compound, space group, case, experiment, theory, remark, result
Al₃NAs₂, I4̄m2, -, -, PET-OMAD-S (machine-learned potential), -, lowest optical-branch frequency at the BZ center (negative for an imaginary mode) 83.73 1/cm; isotropically averaged linear thermal expansion coefficient (TEC) at 300 K 7.840 ppm/K; Grüneisen coefficient at a temperature of 300 K 1.085; heat capacity at constant pressure (300 K) 126.48 J/(mol K); entropy S at T = 298.15 K 138.96 J/(mol K)
SrCdBiH (strontium cadmium bismuth hydride), P3̄m1, element: Sr, -, "PBEsol, harmonic", -, "PBEsol first phonon gap edge ratio (upper/lower, 1 if gapless) 3.03; PBEsol zero-point energy 47.8 meV atom⁻¹; vibrational contribution to the entropy at T = 298 K from DFT-PBEsol 157.6 J/(mol K); PBEsol strontium phonon band center 83 1/cm; PBEsol ⟨F⟩ of Sr 40 N/m; 1D u_rms (Sr, 0 K, PBEsol) 0.0532 Å"
tin arsenide, I4mm, -, "SnAs (Fm-3m): Sommerfeld coefficient 2.66 mJ/(mol K²) (from 0.4 to 6 K, by thermal relaxation calorimetry, on a crystal)", r2SCAN with the coupling to phonons, -, Sommerfeld constant γ from r2SCAN 1.69 mJ/(mol K²)
LiPd₂Sb (lithium palladium antimonide), Fm3̄m, element: Sb, -, "PBEsol, harmonic", -, "PBEsol first phonon gap edge ratio (upper/lower, 1 if gapless) 1.31; PBEsol zero-point energy 30.7 meV atom⁻¹; vibrational contribution to the entropy at T = 298 K from DFT-PBEsol 149.6 J/(mol K); PBEsol antimony phonon band center 133 1/cm; PBEsol ⟨F⟩ of Sb 145 N/m; 1D u_rms (Sb, 0 K, PBEsol) 0.0378 Å"
KAu₃S₂ (potassium gold sulfide), P3̄m1, element: K, -, "r2SCAN, harmonic", -, "upper-to-lower edge frequency ratio of the lowest phonon band gap (r2SCAN, 1 if no gap) 2.64; vibrational zero-point energy at the r²SCAN level 24.8 meV atom⁻¹; DFT (r2SCAN) vibrational entropy at T = 298 K 288.0 J/(mol K); mean vibration frequency of potassium atoms with the r²SCAN meta-GGA 54 1/cm; mean force constant of K (r2SCAN) 7 N/m; r2SCAN rms vibrational amplitude of K per Cartesian direction at 0 K 0.0929 Å"
half-Heusler PdLuSb, -, -, -, PET-OMAD-S (machine-learned potential), -, lowest optical-branch frequency at the BZ center (negative for an imaginary mode) 138.0 1/cm; isotropically averaged linear thermal expansion coefficient (TEC) at 300 K 13.22 ppm/K; Grüneisen coefficient at a temperature of 300 K 2.088; heat capacity at constant pressure (300 K) 74.43 J/(mol K); entropy S at T = 298.15 K 121.68 J/(mol K)
Sr-Ca-Hg compound SrCaHg, Pnma, element: Sr, -, "a learned potential, harmonic, at constant volume, on a structure that the potential relaxed and DFT didn't", -, "constant-volume heat capacity C_V at 298 K (MLIP, harmonic approximation) 73.5 J/(mol K)"
CrGe2, I4/mmm, element: Ge, -, "PBEsol, harmonic", -, "PBEsol first phonon gap edge ratio (upper/lower, 1 if gapless) 1; PBEsol zero-point energy 37.6 meV atom⁻¹; vibrational contribution to the entropy at T = 298 K from DFT-PBEsol 83.4 J/(mol K); constant-volume heat capacity at 298 K (PBEsol, harmonic approximation) 68.7 J/(mol K); PBEsol germanium phonon band center 185 1/cm; 1D u_rms (Ge, 298 K, PBEsol) 0.066 Å"
NaCl-type rubidium hydride (RbH), -, -, -, PBE, doubtful, isotropically averaged linear thermal expansion coefficient (TEC) at 300 K 42.29 ppm/K; Grüneisen coefficient at a temperature of 300 K 1.219; heat capacity at constant pressure (300 K) 41.70 J/(mol K); entropy S at T = 298.15 K 64.58 J/(mol K)
Dy-Tl-In compound DyTl₂In, P4/mmm, -, -, "PBEsol, quasi-harmonic to first order, at constant pressure, with the electrons' part, if any", -, molar heat capacity C_p at 300 K using the PBEsol functional 103.6 J/(mol K)
TiHf₂GeO₈, I4̄, -, -, "a learned potential, harmonic, on a structure that the potential relaxed and DFT didn't", -, "MLIP ratio of the top to the bottom of the first phonon gap (1 if gapless) 1; E_ZP (ML potential) 76.2 meV atom⁻¹; S_vib (298 K, MLIP) 205 J/(mol K)"
PtCu2, Immm, -, -, PBEsol, -, lowest optical-branch frequency at the BZ center (negative for an imaginary mode) 131.0 1/cm; isotropically averaged linear thermal expansion coefficient (TEC) at 300 K 11.29 ppm/K; Grüneisen coefficient at a temperature of 300 K 2.182; heat capacity at constant pressure (300 K) 73.65 J/(mol K); entropy S at T = 298.15 K 104.97 J/(mol K)
B1 cesium chloride (CsCl), -, -, "CsCl (CsCl structure, Pm-3m): heat capacity 52.46 J/(mol K) (299 K); CsCl (CsCl type, Pm-3m): Grüneisen parameter 2.027 (293 K); CsCl (Pm-3m): linear thermal expansion coefficient 46 10⁻⁶/K; CsCl (cubic, Pm-3m): standard entropy 101.2 J/(mol K) (298 K)", LDA, -, isotropically averaged linear thermal expansion coefficient (TEC) at 300 K 24.85 ppm/K; Grüneisen coefficient at a temperature of 300 K 1.364; heat capacity at constant pressure (300 K) 50.54 J/(mol K); entropy S at T = 298.15 K 100.12 J/(mol K)
CrCuB (chromium copper boride), Cmcm, -, -, "r2SCAN, harmonic", -, "upper-to-lower edge frequency ratio of the lowest phonon band gap (r2SCAN, 1 if no gap) 1.43; vibrational zero-point energy at the r²SCAN level 65.9 meV atom⁻¹; DFT (r2SCAN) vibrational entropy at T = 298 K 58.2 J/(mol K)"
SrSiF6, R-3m, -, -, "r2SCAN, quasi-harmonic to first order, at constant pressure", -, constant-pressure heat capacity C_p at 300 K computed with the r2SCAN functional 157.6 J/(mol K)
ordered BeTe₀.₅Se₀.₅, P4̄m2, -, -, LDA, -, isotropically averaged linear thermal expansion coefficient (TEC) at 300 K 7.070 ppm/K; Grüneisen coefficient at a temperature of 300 K 0.880; heat capacity at constant pressure (300 K) 40.24 J/(mol K); entropy S at T = 298.15 K 47.38 J/(mol K)